Calculated properties

Pnma Ni2Si(001) on Ia-3 In2O3(110) by r²SCAN+rVV10 (remark: this method failed a lab check: work of separation) -> work of separation 2.93 J/m²
Mn₂ScBC (Cmcm, no. 63) by r2SCAN -> volume 10.9 Å³ per atom
HfGd₂O₅ (Pnma, no. 62), at 600 K by r2SCAN -> cubic forces at classical thermal displacements percent of harmonic 21, four phonon percent of heat carrying phonons scattering 7, tunnelling percent of conductivity 19
Zn₂Pt₅Hf (I4/mmm, no. 139) by r2SCAN -> resistivity times mean free path along worst axis 16.7 ×10⁻¹⁶ Ω m²
NiGeSe (P21/c) by r2SCAN -> states at the Fermi level per eV per atom of its element (Ni 3d) 0.17, states at the Fermi level per eV per atom of its element (Ge 4s) 0.033, states at the Fermi level per eV per atom of its element (Ge 4p) 0.059, states at the Fermi level per eV per atom of its element (Se 4p) 0.11
PaNBr (R3̄m, no. 166) by r²SCAN+rVV10 -> gap slope with pressure -18.5 meV/GPa, computed gap slope with log volume 0.70 eV, computed least direct gap slope with log volume 0.57 eV, hydrostatic bulk modulus 38.1 GPa
Ir₂InBa₃O₉ (P6₃/mmc, no. 194) by r2SCAN -> states at Fermi level with spin-orbit coupling 0.27 per eV per atom
C₆H₁₈MnN₄Se₃Sn (P1̄, no. 2) by r²SCAN+rVV10 -> mean Bader charge (N) -1.17 e, mean Bader charge (H) 0.15 e, mean Bader charge (Mn) 1.35 e, mean Bader charge (Sn) 1.26 e, mean Bader charge (C) 0.33 e, mean Bader charge (Se) -0.87 e
K₂MgC₂O₆ (R3̄m, no. 166) by r2SCAN -> mean Bader basin volume (K) 17.0 Å³, mean Bader basin volume (Mg) 4.7 Å³, mean Bader basin volume (C) 3.2 Å³, mean Bader basin volume (O) 14.4 Å³
Ti₂S (Pnma, no. 62) by r2SCAN -> resistivity times mean free path along worst axis 38.9 ×10⁻¹⁶ Ω m²
AuSrBaAs (F4̄3m, no. 216) by r²SCAN and r²SCAN+rVV10 -> static permittivity 30.8
Zn₂SrO₃ (Immm, no. 71) by r2SCAN -> hole mass (along b) 0.47 m_e, hole mass (along a) 3.6 m_e, hole mass (along c) 7.2 m_e
HP1-SiS₂, +0.8% uniaxial strain along [010] by LDA -> volume 21.6 Å³ per atom [experiment: unstrained SiS2 (I-42d): volume = 21.34 Å³/atom (diffraction)]
FeMnYO₅ (Pbam, no. 55) by r²SCAN+U -> elastic constant (C44) 82.2 GPa, elastic constant (C55) 85.9 GPa, elastic constant (C66) 82.0 GPa
Gd3Mg3Hg2Zn (P-62m) by r2SCAN -> field gradient Vzz (Gd) 8.68 ×10²¹ V/m², field gradient's asymmetry (Gd) 0.51, quadrupole coupling size (Gd) 266 MHz, highest NQR line (Gd) 139 MHz, field gradient Vzz (Mg) -0.46 ×10²¹ V/m², field gradient's asymmetry (Mg) 0.70
Ni₂Ca₃ (Cmmm, no. 65) by r2SCAN -> bulk modulus 33 GPa
Rb3KAg2H6 (P-3m1) by r2SCAN -> field gradient Vzz (H) 0.66 ×10²¹ V/m², field gradient's asymmetry (H) 0.19, quadrupole coupling size (H) 0.046 MHz, highest NQR line (H) 0.036 MHz
Sr₂CuH₂Se₄O₁₂ (P1̄, no. 2) by r²SCAN and HSE06 -> strongest infrared line 3385 cm-1, strongest infrared line's intensity 3091 km/mol, total infrared intensity 11883 km/mol, highest polar longitudinal frequency 3411 cm-1
Ga₃AuPd₄Ca₂ (P4̄m2, no. 115) by r2SCAN -> unscreened plasma energy of free electrons 4.69 eV, least unscreened plasma energy over polarisations 4.61 eV, lowest plasmon 10.67 eV, plasmonic quality −ε1/ε2 at 633 nm 0.85, sunlight absorbed by an opaque piece 32 %, daylight through a 10 nm film 36 %
NH4NaSO4·2H2O (P212121), (100) surface, ending in O (out of NaO) over half a plane of H, Na (out of NaO), O, NH3SO, H2O3, 2 H, 2 H, H2O3, NH3SO, O, NaO, 2 H, NaO and O, from the bulk band edges by HSE06 -> surface electron affinity 0.70 eV
CuGa3P2Se2 (P-4m2), at 600 K by r2SCAN -> frequency below which heat is carried (50%) 39 cm-1, frequency below which heat is carried (90%) 107 cm-1
PaFeBiO₅ (C2/c, no. 15) by r²SCAN+U -> electron density of states mass 4.5 m_e, effective density of conduction states at 300 K 2.4e+20 per cm³, distance to the next conduction band of its spin 0.12 eV, hole mass 11 m_e, hole density of states mass 9.8 m_e, effective density of valence states at 300 K 7.7e+20 per cm³
SnZn₂SiAs₄ (I4̄2m, no. 121), (110) facet, outermost layer a half-occupied layer of Zn, subsurface As by r2SCAN -> outer atoms move out from slab middle (Zn) -0.82 Å
Zn₂CaSrSi₂ (P3̄m1, no. 164) by r2SCAN -> field gradient Vzz (Si) -0.26 ×10²¹ V/m², field gradient's asymmetry (Si) 0.00
Nb₄Sr₃O₁₂ (Im3̄, no. 204), (310) facet by r²SCAN+rVV10 -> surface energy 1.54 J/m²
AuSeO₃ (P1̄, no. 2) by r²SCAN+rVV10 -> elastic constant (C44) 17.2 GPa, elastic constant (C55) 20.4 GPa, elastic constant (C66) 13.0 GPa, elastic constant (C14) 10.1 GPa, elastic constant (C15) -6.5 GPa, elastic constant (C16) -2.6 GPa
Cs₂Hg₂I₄Br₂·H₂O (Pc, no. 7), (001) facet by r²SCAN+rVV10 -> surface energy 0.21 J/m²
PtIn (C2/m) by r2SCAN -> states at the Fermi level per eV per atom of its element (Pt 5d) 0.27, states at the Fermi level per eV per atom of its element (In 5s) 0.060, states at the Fermi level per eV per atom of its element (In 5p) 0.26
TiPbO₃ (P2₁/m, no. 11) by PBEsol -> energy of formation -2.39 eV per atom [experiment: TiPbO3 (distorted CaTiO3 type, P4mm): formation enthalpy = -286.5 kcal/mol (298 K)]
Hf₄Ba₅S₁₃ (I4/mmm, no. 139) by HSE06 -> computed least direct gap 1.77 eV, computed band gap with spin-orbit coupling 1.38 eV, computed least direct gap with spin-orbit coupling 1.67 eV
CuPN2 (I-42d), interstitial N, in equilibrium with the phases into which the crystal would decompose by r²SCAN with HSE06 band edges -> formation energy with Fermi level at valence band top (charge -2) 8.74 eV, formation energy with Fermi level at valence band top (charge -3) 11.82 eV
gillardite (Cu₃NiO₆H₆Cl₂), at 300 K by r²SCAN+U -> cubic forces at classical thermal displacements percent of harmonic 19, four phonon percent of heat carrying phonons scattering 12